Computed values

According to hybrid DFT (HSE06), InVO4-V has a calculated band gap of 3.05 eV.

According to OFR2, Pb2RuTaO6 (space group P4/mmm) (ε_biax = +1% in the (110) plane) has a calculated band gap of 0.00 eV.

According to r2SCAN+rVV10, Mg(XeF2)2(AsF6)2 (space group Pbam) has a calculated band gap of 3.87 eV.

At the HSE12s level, the (100) face of InPO4 (space group I-4) (7.8 Å thick film) shows a calculated band gap of 5.51 eV. Measurements on bulk InPO4 (orthorhombic, Cmcm) find a band gap of 4.5 eV.

According to hybrid DFT (HSE06), InGaS2 (space group C2/c) has a calculated band gap of 0.96 eV.

According to hybrid DFT (HSE06), Ru2RhAl (space group P4/mmm) has a calculated band gap of 0.00 eV.

According to hybrid DFT (HSE06), Mo3CuAl4 (space group P4/mmm) has a calculated band gap of 0.00 eV.

According to hybrid DFT (HSE06), the (001) face of RhPt8Al2 (space group C2/m) (5.9 Å thick film) has a calculated band gap of 0.00 eV.

At the DFT (r2SCAN) level, Zr10Zn3Bi3 (space group P-62m) shows a calculated band gap of 0.00 eV.

According to DD-RSH-CAM with spin-orbit coupling, BeWO4 (space group F-43m) has a calculated band gap of 9.43 eV.

According to hybrid DFT (HSE06), Ba6Sb2AsS (space group P21/c) has a calculated band gap of 0.00 eV.

According to hybrid DFT (HSE06), SrTiO3 (space group R-3) has a calculated band gap of 5.40 eV. Experiment gives SrTiO3 (Pm-3m) a band gap of 3.1 eV (powder, diffuse reflectance).